1. lanthanum chloride (La₂Cl₅) in P2₁/m, absolute temperature 300 K: r2SCAN+rVV10 median speed of heat-carrying phonons along the highest-κ direction 1.7 km/s, median τ_ph (heat carriers, highest-κ direction) 10 ps
2. Ge₂Nb₅S₁₀ in Cmcm: r2SCAN+rVV10 G-modulus 48 GPa, modulus of elasticity in tension 117 GPa
3. ZrF₄·3H₂O in P-1: r2SCAN+rVV10 per-atom electron population of the occupied Zr(4d) states 1.5, zirconium 4d band centre (filled states only, valence band top at zero) -3.31 eV, per-atom electron population of the occupied O(2p) states 5.0, oxygen 2p band centre (filled states only, valence band top at zero) -3.01 eV, per-atom electron population of the occupied H(1s) states 0.3, hydrogen 1s band centre (filled states only, valence band top at zero) -6.08 eV
4. Ag₂O₃Si in Cmc2₁, (100) surface plane: DFT-r2SCAN surface energy σ 0.42 J/m^2
5. wurtsalt N₂ZnZr, temperature: 300, grain: 20, mass of: N, mass: 4.0: Boltzmann equation in r2SCAN, with N's mass set to 4 coherence fraction κ_C/(κ_P + κ_C) at 300 K from r2SCAN BTE calculations with one element's mass modified 1.95 %, 4-phonon to total scattering rate ratio τ_4ph⁻¹/τ_tot⁻¹ for heat-carrying modes with one element's mass rescaled (phonon BTE, r2SCAN, 300 K) 9.8 %, mean free path above which phonons carry half of the heat at 300 K (Boltzmann transport equation, r²SCAN, altered mass for one element) 23.6 nm, r2SCAN phonon thermal conductivity in the a direction at 300 K from Boltzmann transport theory with one element's mass artificially altered 10.57 W/(m·K), phonon thermal conductivity along the b axis at T = 300 K from r²SCAN Boltzmann transport calculations with the mass of one atomic species modified 10.57 W/(m·K), c-axis lattice thermal conductivity at 300 K from the Boltzmann transport equation in r2SCAN with the atomic mass of one element altered 8.09 W/(m·K)
6. BaGa₂Ge₂O₈ in P2₁/c: DFT-r2SCAN E_form -2.21 eV/atom
7. FH₅K₃Sc in P1: DFT (LDA) electron effective mass m* 1.13 m0
8. P6/mmm LaCu2(0001) on I4/mcm CuAl2(110): r2SCAN+rVV10 work per unit area to separate the interface into two free surfaces 2.78 J/m^2, minimum atom–atom distance between film and substrate 2.33 angstrom, contact potential difference Φ(film) − Φ(substrate) -0.18 eV
9. C20H22Cl2N2O6PdS2 in P-1: r2SCAN+rVV10 shifted to the HSE06 gap 589 nm refractive index for polarization 33° off the c-axis 1.69, principal refractive index at 589 nm (14° from b) 2.00, refractive index at 589 nm in a direction 45° from the a axis 2.06
10. γ-GeMg₂O₄, +1.5% strain applied along the [001] axis: DFT-PBEsol V/N 10.1 Å³/atom; vs observed: unstrained GeMg2O4 (Fd-3m): volume = 10.01 Å³/atom (diffraction)
11. intermetallic TaAu₅ in Amm2, (010) surface plane, 4.2-Å-thick slab: DFT-PBEsol surface energy σ 1.44 J/m^2
12. CHfN₃Zr₃ in P4/mmm: DFT-HSE06 lowest zone-center optical phonon frequency (negative if imaginary) 176.0 cm^-1
13. magnesium mercury sulfide (MgHgS₂) in C2/c: MACE-MPA-0+D3(BJ) (machine-learned potential) B_0 41 GPa
14. barium bismuth oxide (BaBi₂O₄) in C2/m, (60-1) surface plane: DFT-r2SCAN surface energy σ 0.15 J/m^2
15. HfI₄Rb₂S in P4/mmm: DFT-HSE06 calculated band gap 2.85 eV
16. zirconium niobium phosphide (ZrNbP) in I4/mmm: TM V/N 17.0 Å³/atom; vs observed: ZrNbP (Pnma): volume = 17.08 Å³/atom (diffraction)
17. RaSrMnAmO6 in F-43m: r2SCAN+U DOS effective mass m_d* of the conduction band 7.4 m0, CB effective density of states at 300 K 5.1e+20 cm⁻³, ΔE to next CB (same spin) 0.07 eV, hole mass 0.44 m0, m_h* (DOS) 2.2 m0, effective density of states in the valence band at 300 K 7.9e+19 cm⁻³
18. Bi₃BrSe₄ in C2/m: r2SCAN+rVV10 per-atom electron population of the occupied Bi(6s) states 1.9, bismuth 6s band centre (filled states only, valence band top at zero) -10.22 eV, per-atom electron population of the occupied Bi(6p) states 2.3, per-atom electron population of the occupied Se(4p) states 4.5, selenium 4p band centre (filled states only, valence band top at zero) -2.10 eV, per-atom electron population of the occupied Br(4p) states 5.5
19. KCaRuCl6 in P-31c: r2SCAN+rVV10 energy separation to the next valence band of the same spin 0.00 eV
20. copper titanium niobium oxide (Cu₃Ti₂Nb₂O₁₂) in C2/m: r2SCAN+U E_hull 25 meV per atom, crystal density 5.34 g/cm3
21. calcium tin oxide (Ca₂SnO₄) in Imma: DFT-r2SCAN G-modulus 40.3 GPa, modulus of elasticity in tension 108 GPa, Poisson's ratio 0.34, crystal density 4.26 g/cm3, bulk modulus B 114 GPa, universal anisotropy index A^U 1.3; vs observed: Ca2SnO4 (orthorhombic Pb2PtO4-type, Pbam): bulk modulus = 125 GPa (300 K, high-pressure synchrotron powder XRD)
22. magnesium cadmium telluride (Mg₂Cd₅Te₇) in R3m: DFT-r2SCAN V/N 34.8 Å³/atom
23. S₃SeZr₂ in C2/m, point defect V_S, 4i site at (0.37, 0, 0.05), under the growth conditions most favorable for the defect: r2SCAN+rVV10 with HSE06 band edges (remark: further charges may be stable) defect formation energy with E_F halfway between the VBM and CBM 0.89 eV
24. cubic Cl₃PbRb: r2SCAN+rVV10 bulk-to-shear modulus ratio 2.63, longitudinal wave speed c_L 3.23 km/s, shear wave velocity 1.62 km/s, Debye velocity 1.82 km/s, Debye temp. 165 K, minimum lattice contribution to the thermal conductivity 0.33 W/(m·K)
25. LiCa4B3N6 in Im-3m, Ge substituting for B, 1 in 6: DFT-r2SCAN unit cell dimension a 7.200 angstrom, average distance from the dopant site to its 2 nearest neighbors 1.726 angstrom, change in average atomic volume 4.437 %
26. intermetallic CdPd₂Ag in Fm-3m: DFT-HSE06 E_form -0.40 eV/atom
27. Mg4CuGa in I422, +3% biaxial strain in the (100) plane: optB86b-vdW electronic DOS in a window of about ±0.2 eV centered on the Fermi energy 0.359 states/eV per atom, strain energy 5.200 meV per atom, mean in-plane stress σ_∥ (positive = tensile) 1.570 GPa
28. indium aluminum ruthenium oxide (InAlRuO₆) in P-31c, absolute temperature 600 K: DFT-r2SCAN percentage ratio of third-order to harmonic forces under classical thermal sampling 21, Γ_4ph as a percentage of Γ_total for heat-carrying phonons 8, percent of lattice heat conduction due to interband phonon tunneling 12
29. BiOS₂Y in P4/nmm: r2SCAN+rVV10 mean Bader basin volume V_Bader of Y 13.8 Å3, mean Bader basin volume V_Bader of Bi 22.1 Å3, mean Bader basin volume V_Bader of O 12.5 Å3, mean Bader basin volume V_Bader of S 28.9 Å3
30. intermetallic Fe₃Ni in P4/mmm: DFT-r2SCAN average energy of a set of vacancies 1.58 eV
31. copper gallium silicide (Cu₇GaSi₂) in I4/mmm: DFT-r2SCAN Cu-3d N(E_F) per eV per Cu atom 0.10, Ga-4s N(E_F) per eV per Ga atom 0.081, Ga-4p N(E_F) per eV per Ga atom 0.51, Si-3p N(E_F) per eV per Si atom 0.42
32. scandium ruthenium silicide (ScRu₂Si₂) in I4/mmm: DFT-r2SCAN ω_max(Γ) without LO-TO splitting 463 cm^-1, minimum optical vibrational frequency 137 cm^-1, in-phase vibration frequency of Sc and its periodic replicas 133 cm^-1